Calculated properties

We ran r2SCAN on hexagonal PtSn and found that its K_0 is 146 GPa.
When Ni14GaAl [P4/mmm] is calculated with r2SCAN, the ρλ along the worst axis is 11.4 ×10⁻¹⁶ Ω m² and the transport spin polarization P_t is 54 %.
When Ti3Ir2Au [P4/mmm] is calculated with r2SCAN, the D(E_F) with spin-orbit interaction is 0.74 per eV per atom.
We ran r2SCAN on Cr2FeNi9 [P4/mmm] and found that its local magnetic moment on Cr is 2.60 μB and its local magnetic moment on Fe is 3.19 μB.
We ran r2SCAN on CaAuCdIn [Cmc2_1] and found that its electric field gradient V_zz at Ca is 2.48 ×10²¹ V/m², its EFG asymmetry (Ca) is 0.50, its absolute value of the nuclear quadrupole coupling constant of calcium is 2.45 MHz, its Ca NQR frequency ν_NQR (highest line) is 0.510 MHz, its electric field gradient V_zz at Cd is -4.17 ×10²¹ V/m² and its EFG asymmetry (Cd) is 0.35.
We ran r2SCANh on Ba(BrO3)2 [Fdd2] and found that its average volume per atom is 18.0 Å^3/atom. As measured, Ba(BrO3)2 (C2/c) has a volume of 17.99 Å³/atom (diffraction).
When BaSrPdO3 [C2/m] is calculated with r2SCAN, the specific heat c_v at 298 K is 0.344 J/(g K).
When KPdPaTe3 [Cmcm] is calculated with r2SCAN+rVV10, the d_NN(Pd–Te) is 2.69 Å, the d_NN(Pa–Te) is 2.99 Å and the d_NN(K–Te) is 3.49 Å.
When Rb3AlS3 [C2/m] is calculated with r2SCAN+rVV10 shifted to the HSE06 gap, the long-wavelength refractive index is 1.85, the ε_inf is 3.41, the real part of the complex refractive index at 589 nm is 1.90, the birefringence in the long-wavelength limit is 0.036, the birefringence at 589 nm is 0.042 and the Abbe no. is 23.
We ran r2SCAN+U on Na3Ni3IO8 [R-3m] and found that its net magnetic moment μ is 0.40 μB/atom.
When Ag2PdCr2S6 [C2/m] is calculated with r2SCAN, the average atomic basin volume of silver from Bader analysis is 26.1 Å3, the average atomic basin volume of palladium from Bader analysis is 13.6 Å3, the average atomic basin volume of chromium from Bader analysis is 9.5 Å3 and the average atomic basin volume of sulfur from Bader analysis is 23.4 Å3.
When Sr3Sb4O12 [Im-3m] is calculated with r2SCAN, the formation energy is -2.06 eV per atom.
We ran r2SCAN on Li2Ag3NpS6 [C2/m] and found that its d_NN(Np–S) is 2.55 Å, its d_NN(Li–S) is 2.58 Å and its d_NN(Ag–S) is 2.59 Å.
We ran r2SCAN+rVV10 on Cs4Te3S3 [P1] and found that its modulus of elasticity in shear is 9 GPa and its elastic modulus (E) is 22 GPa.
When YNi6Zn6 [Immm] is calculated with r2SCAN, the density of states at the Fermi level is 0.48 per eV per atom.
We ran r2SCAN+U on Zr9VO20 [P1] and found that its theoretical band gap is 1.51 eV.
We ran r2SCAN + SOC on SrAgScSe3 [P2_1/m] (remark: The undoped crystal's own electrons and holes change the coefficient by 10 μV/K or more up to 10¹⁸ per cm³ at 900 K, and the second set's often at heavier doping and lower temperature too. Those values hang on the gap, and on giving electrons and holes the same relaxation time. r2SCAN usually makes a gap too narrow. HSE06 gives these bands a gap of 1.40 eV) and found that its intrinsic Seebeck coefficient along the direction of highest electrical conductivity at 600 K is 131 μV/K, its intrinsic Seebeck coefficient along the direction of highest electrical conductivity at 900 K is 58 μV/K, its Seebeck coeff. (intrinsic, 2nd most conductive direction, 600 K) is -525 μV/K, its Seebeck coeff. (intrinsic, 2nd most conductive direction, 900 K) is -414 μV/K, its undoped Seebeck coefficient along the third-best conducting direction at 600 K is 29 μV/K and its undoped Seebeck coefficient along the third-best conducting direction at 900 K is 56 μV/K.
We ran r2SCAN on CaH2P4O12 [P2_1/c] and found that its wavenumber ν̃ of the most intense IR line is 2794 cm^-1, its integrated IR intensity (strongest peak) is 6016 km/mol, its total integrated IR intensity is 19916 km/mol and its highest polar LO phonon frequency is 2891 cm^-1.
We ran r2SCAN on TiPd5In2 [I4/mmm] and found that its interband contribution to ε_2 at 3 eV is 15 and its interband contribution to ε_2 at 5 eV is 8.1.
When LiYCdBr6 [P-31c] is calculated with r2SCAN+rVV10 shifted to the HSE06 gap, the long-wavelength refractive index is 1.93, the ε_inf is 3.73, the real part of the complex refractive index at 589 nm is 1.98, the birefringence in the long-wavelength limit is 0.014, the birefringence at 589 nm is 0.016 and the Abbe no. is 26.
We ran HSE06 on the (110) surface of Sr6Pt(CN2)2N3 [P21212] (ending in Sr over N, Sr, N and 2 N, from the bulk band edges) and found that its conduction band minimum below the vacuum level is 1.48 eV.
We ran r2SCAN on francium hydride [Fm-3m] and found that its K_0 is 9 GPa.
We ran r2SCAN on Pt4Cu3Si [I4/mmm] and found that its partial DOS of Pt 5d states at E_F per eV and Pt atom is 0.29, its partial DOS of Cu 3d states at E_F per eV and Cu atom is 0.19 and its partial DOS of Si 3p states at E_F per eV and Si atom is 0.26.
We ran r2SCAN on CaBeAsF [P4/nmm] and found that its distance to the convex hull is 0.0 meV atom⁻¹, its cohesive energy of the solid is 4.49 eV per atom and its volumetric mass density is 3.83 g/cm^3.